Simulation summary

| crystal | space group | system | functional | remark | result | lab value |
|---|---|---|---|---|---|---|
| LiY4Se5 | I4/m | - | DFT-r2SCAN | - | distance between the nearest lithium and selenium atoms 2.79 Å; distance between the nearest yttrium and selenium atoms 2.84 Å | - |
| La3Mg2N4 | R-3m | - | r²SCAN+rVV10 | - | minimum principal-axis plasma energy ħω_p,min 0.12 eV; second-highest principal plasma energy divided by the highest 1; solar absorptivity of a planar surface 62 %; daylight transmittance at a film thickness of 200 nm 36 %; negative of the ratio of the real to the imaginary part of the permittivity at 555 nm 0.00; optical reflectance for 555 nm light 15 % | - |
| Cr3SiB4 | Pmmm | - | DFT-r2SCAN | - | 3d-projected electron count per Cr site in the occupied bands 5.3; barycentre of the filled part of the Cr 3d band referenced to the Fermi energy -2.86 eV; 3p-projected electron count per Si site in the occupied bands 2.6; barycentre of the filled part of the Si 3p band referenced to the Fermi energy -5.65 eV; 2p-projected electron count per B site in the occupied bands 2.6; barycentre of the filled part of the B 2p band referenced to the Fermi energy -6.27 eV | - |
| Na2CaMgSb2 | Pmc21 | - | r²SCAN+rVV10 | - | b-axis electron effective mass 0.41 m_0; electron effective mass along [100] 0.72 m_0; effective electron mass in the c direction 2.0 m_0 | - |
| C3H10Cu2N14 | P-1 | - | r²SCAN+rVV10 | - | distance between the nearest nitrogen and hydrogen atoms 1.02 Å; distance between the nearest carbon and hydrogen atoms 1.09 Å; first-neighbor distance r(N–N) 1.14 Å; distance between the nearest copper and nitrogen atoms 1.94 Å | - |
| Mn4Ir2H11 | P1 | - | DFT-r2SCAN | - | net magnetization 0.00 Bohr magnetons per atom | - |
| Sc5CuSe6S2 | R3m | (0001) biaxial strain, ε_∥ = +1%, ε_⊥ = 0 | DFT-PBEsol | - | total energy per atom referenced to zero strain 1.923 meV atom⁻¹; average in-plane stress (σ_xx + σ_yy)/2 (tensile > 0) 1.458 GPa | - |
| CdReF6 | R-3 | - | DFT-r2SCAN | - | energy above the convex hull 0.0 meV atom⁻¹; E_coh 4.12 eV atom⁻¹; density ρ 5.88 g/cm³; formation energy with SOC -2.376 eV atom⁻¹ | - |
| RbBrF6 | R-3m | holes | HSE06 + spin-orbit coupling | The holes are so heavy that they may hop rather than move in bands, which the calculation assumes | thermopower at room temperature for a doping level of 1e+18 cm⁻³ 760 uV/K; thermopower at room temperature for a doping level of 1e+19 cm⁻³ 562 uV/K; thermopower at room temperature for a doping level of 1e+20 cm⁻³ 364 uV/K; thermopower at room temperature for a doping level of 1e+21 cm⁻³ 176 uV/K | - |
| CdHgC4N4S4 | I-4 | P-for-S substitution (P(S)), doped with 8.33% phosphorus | DFT-PBEsol | doubtful: the cell isn't fully relaxed | calculated largest spacing between adjacent energy levels near the Fermi level 1.713 eV; calculated electronic gap between occupied and empty levels 0.740 eV | undoped CdHgC4N4S4 (I-4): band gap = 3.27 eV |
| FeV2O6 | C2/c | - | harmonic phonons (r²SCAN+U, with PBEsol+U's Born charges) | - | minimum Γ-point optical phonon frequency using r2SCAN with a Hubbard U correction (imaginary modes negative) 66 cm^-1; r2SCAN+U wavenumber of the highest optical mode at Γ excluding the non-analytical term 952 cm^-1; r2SCAN+U frequency of the lowest cell-doubling zone-boundary phonon (imaginary modes listed as negative) -369 cm^-1; wavenumber of the largest imaginary mode at the r²SCAN+U level (written as negative, 0 if absent) -369 cm^-1; upper limit of the r²SCAN+U phonon spectrum 1016 cm^-1 | - |
| LiLa4CoO8 | Cmmm | - | r²SCAN+U | - | energy above the convex hull 0.0 meV atom⁻¹; density ρ 6.82 g/cm³ | - |
| rock-salt InP | Fm-3m | +1% biaxial strain in the (110) plane | DFT-PBEsol | - | atomic volume 20.6 Å³/atom | unstrained InP (F-43m): volume = 25.41 Å³/atom (diffraction) |
| Bi2UO6 | P21/c | - | DFT-HSE06 | - | calculated min. direct gap 3.54 eV | - |
| CaScNi2Si4 | Amm2 | - | DFT-r2SCAN | - | volume-specific absorption cross-section σ_abs/V of a small sphere in H₂O (400–700 nm) 15 μm²/μm³; volume-specific absorption cross-section σ_abs/V of a small sphere in H₂O (700–1350 nm) 9.3 μm²/μm³ | - |
| LiVS3 | Cm | - | DFT-PBEsol | - | minimum optical phonon frequency ω_min at the Γ point (imaginary modes negative) 102.1 cm^-1 | - |
| Cu2AgAl2 | P4/mbm | - | DFT-r2SCAN | - | width of the hyperbolic region 0.00 eV; average interband dielectric loss factor ε″ over the 800–2500 nm band 47 | - |
| PbHg3TeSe3 | Cm | - | DFT-PBEsol | doubtful: two programs disagree under PBEsol | electron band mass 0.16 m_0 | - |
| Hf3CuZn3 | Imm2 | - | DFT-r2SCAN | - | Hf-5d N(E_F) per eV per Hf atom 1.33; Cu-3d N(E_F) per eV per Cu atom 0.18; Zn-3d N(E_F) per eV per Zn atom 0.025 | - |
| Sc2ZrZn | Imm2 | - | DFT-r2SCAN | - | V_zz(Zr) 11.7 ×10²¹ V/m²; EFG asymmetry (Zr) 0.07; abs(C_Q) for Zr 49.7 MHz; Zr NQR frequency ν_NQR (highest line) 14.9 MHz; V_zz(Zn) 0.62 ×10²¹ V/m²; EFG asymmetry (Zn) 0.48 | - |
| GePb3SiC4Sn | P1 | - | DFT-r2SCAN | - | density ρ 8.170 g/cm³; mean nearest-neighbour distance 2.126 Å; unit-cell edge length a 5.280 Å; unit-cell parameter b 6.297 Å; c lattice constant 6.454 Å; mean bond length at the Si site for 3-fold coordination 1.909 Å | - |
| Mn2Pd3S6 | R-3m | double counting: fixed, kelvin: 600 | r²SCAN+DMFT at 600 K with a fixed double counting, paramagnetic | - | paramagnetic DMFT band gap 0.0 eV; largest long-lived local moment along one axis in paramagnetic DMFT 3.80 μ_B; largest instantaneous local magnetic moment along one axis from DMFT 3.96 μ_B | - |
| SrCaNF | R3m | - | r²SCAN shifted to the HSE06 gap | - | refractive index in the long-wavelength limit 2.07; electronic dielectric constant 4.28; RI at 589 nm 2.19; Δn(λ → ∞) 0.058; birefringence (λ = 589 nm) 0.093; constringence 9.5 | - |
| μ-Nb6Co7 | R-3m | - | DFT-r2SCAN | - | root-mean-square displacement of niobium along the c axis at 298 K 0.070 Å; Nb RMS displacement ⊥ c at 298 K 0.071 Å; root-mean-square displacement of cobalt along the c axis at 298 K 0.070 Å; Co RMS displacement ⊥ c at 298 K 0.066 Å | - |